First-principles data

Compound & Space group & System & Theory & Remark & Result & expt. \\
\hline
Bi$_{3}$TeSe$_{3}$ & P2$_{1}$/m, #11 & - & hybrid DFT (HSE06) & - & theoretical band gap 0.00 eV & - \\
Zn$_{3}$MnS$_{4}$ & Pmn2$_{1}$, #31 & - & r²SCAN shifted to the HSE06 gap & - & refractive index at long wavelengths 2.25; electronic permittivity 5.08; refractive index at 589 nm 2.35; birefringence at long wavelengths 0.036; birefringence at 589 nm 0.038; Abbe number 17 & - \\
Ti6NbRu5 & Immm & - & DFT (r2SCAN) & - & colour CIELAB (L*) 82; colour CIELAB (a*) 1; colour CIELAB (b*) 2; colour CIELAB (C*) 2 & - \\
RhSbO$_{4}$ & I4$_{1}$md, #109 & hole-type charge carriers & HSE06 + SOC & - & highest power factor over relaxation time (300 K) 17 ×10¹⁰ W/(m K² s); highest power factor over relaxation time (600 K) 20 ×10¹⁰ W/(m K² s); highest power factor over relaxation time (900 K) 21 ×10¹⁰ W/(m K² s) & - \\
Lu$_{6}$Co$_{2}$Ga & Immm, #71 & - & DFT (r2SCAN) & - & electrons per atom (filled shells, Ga 4s) 1.1; band centre from the Fermi level (filled shells, Ga 4s) -6.34 eV; electrons per atom (filled shells, Ga 4p) 2.6; band centre from the Fermi level (filled shells, Ga 4p) -1.92 eV & - \\
Zn$_{2}$Al$_{2}$Sn & I4/mmm, #139 & - & DFT (r2SCAN) & - & mean Bader basin volume (Zn) 19.9 Å³; mean Bader basin volume (Al) 13.8 Å³; mean Bader basin volume (Sn) 25.1 Å³ & - \\
Rb$_{2}$Cd$_{2}$SSe$_{2}$ & C2/m, #12 & - & DFT (PBEsol) & doubtful & mean electronic relative permittivity 5.298; long-wavelength refractive index (mean over directions) 2.302 & - \\
Sr3TeO6 & P21/c & - & hybrid DFT (HSE06) & - & theoretical band gap 5.23 eV & - \\
La$_{4}$Mn$_{3}$RuSi$_{4}$ & P$\bar{4}$m2, #115 & - & DFT (r2SCAN) & - & electrons per atom (filled shells, La 5d) 2.3; band centre from the Fermi level (filled shells, La 5d) -1.98 eV; electrons per atom (filled shells, La 4f) 0.2; band centre from the Fermi level (filled shells, La 4f) -1.62 eV; electrons per atom (filled shells, Mn 3d) 5.6; band centre from the Fermi level (filled shells, Mn 3d) -3.12 eV & - \\
Y$_{2}$NiPdO$_{6}$ & P2$_{1}$/c, #14 & T/K = 600 & r²SCAN+U & - & frequency below which heat is carried in 100 nm grains (50%) 80 cm-1; frequency below which heat is carried in 100 nm grains (90%) 262 cm-1 & - \\
CaV$_{2}$O$_{4}$ & P2$_{1}$/c, #14 & - & r²SCAN+U & - & largest spin moment within a sphere 1.50 μB; best other order less best altermagnet -33 meV per magnetic atom & ordered moment 0.97 μB (monoclinic distorted CaFe2O4-type, single crystal, for V, 6 K, single-crystal neutron diffraction) \\
Cd(BH4)2 & P42nm & electrons & HSE06 + SOC & - & Seebeck coefficient at 300 K (doping 1e+18 per cm³) -384 μV/K; Seebeck coefficient at 300 K (doping 1e+19 per cm³) -195 μV/K; Seebeck coefficient at 300 K (doping 1e+20 per cm³) -65 μV/K & - \\
ZnSn$_{2}$O$_{5}$ & Cmcm, #63 & aluminum substitutional on tin (Al$_{Sn}$) & r²SCAN with HSE06 band edges & - & zero phonon line (electron capture at charge 0) 1.66 eV; relaxation energy (electron capture at charge 0) 0.96 eV; mean phonon energy (electron capture at charge 0) 63 meV; lower bound on the Huang Rhys factor (electron capture at charge 0) 15.2; classical barrier to nonradiative capture (electron capture at charge 0) 0.13 eV; emission peak if radiative (electron capture at charge 0) 0.70 eV & - \\
A15 Mo3Sn & Pm-3n & - & DFT (PBEsol) & without LO-TO splitting & top optical phonon 244 cm⁻¹ & - \\
K$_{3}$Mg$_{2}$PdF$_{9}$ & P$\bar{3}$m1, #164 & - & DFT (r2SCAN) & - & net moment 0.00 μB per atom & - \\
LiTaO3 & P-1 & - & DFT (r2SCAN) & - & electrons per atom (filled shells, Ta 5d) 2.3; band centre from the valence band top (filled shells, Ta 5d) -3.48 eV; electrons per atom (filled shells, O 2p) 5.0; band centre from the valence band top (filled shells, O 2p) -2.01 eV & - \\
TeCl & C2/m, #12 & - & hybrid DFT (HSE06) & - & theoretical least direct gap 1.58 eV; theoretical band gap with spin-orbit coupling 1.49 eV; theoretical least direct gap with spin-orbit coupling 1.53 eV & - \\
Y$_{5}$ScRu$_{6}$ & Immm, #71 & - & DFT (r2SCAN) & - & interband ε2 (3 eV) 8.9; interband ε2 (5 eV) 11 & - \\
AuSn4SeS2 & P2/m & - & DFT (r2SCAN) & - & states at the Fermi level 0.29 per eV per atom & - \\
UPt$_{3}$ & P6$_{3}$/mmc, #194 & - & DFT (r2SCAN) & - & interband ε2 (0.5 eV) 55; interband ε2 (0.75 eV) 28; interband ε2 (1 eV) 21; interband ε2 (1.25 eV) 23; interband ε2 (1.5 eV) 23; interband ε2 (2 eV) 19 & - \\
CsAuSnSe$_{3}$ & C2/m, #12 & - & hybrid DFT (HSE06) & - & theoretical least direct gap 1.93 eV; theoretical band gap with spin-orbit coupling 1.84 eV; theoretical least direct gap with spin-orbit coupling 1.89 eV & - \\
ordered Cd$_{0.5}$Zn$_{0.5}$Te & R3m, #160 & indium substitutional on cadmium (In$_{Cd}$), growth conditions giving the lowest defect formation energy & r²SCAN+rVV10 with HSE06 band edges & further charges may be stable & formation energy with Fermi level at valence band top (charge +1) -0.74 eV; formation energy with Fermi level at valence band top (charge -1) 2.58 eV & - \\
NaTi$_{5}$Se$_{8}$ & C2/m, #12 & neutral native sodium interstitial (Na$_{i}$), 28-atom supercell & DFT (LDA) & - & density of states within about 0.4 eV of the Fermi level 0.708 states/eV per atom & - \\
Ag$_{4}$TiTe$_{4}$ & I$\bar{4}$2m, #121 & - & r²SCAN+rVV10 & - & bulk modulus 45 GPa & - \\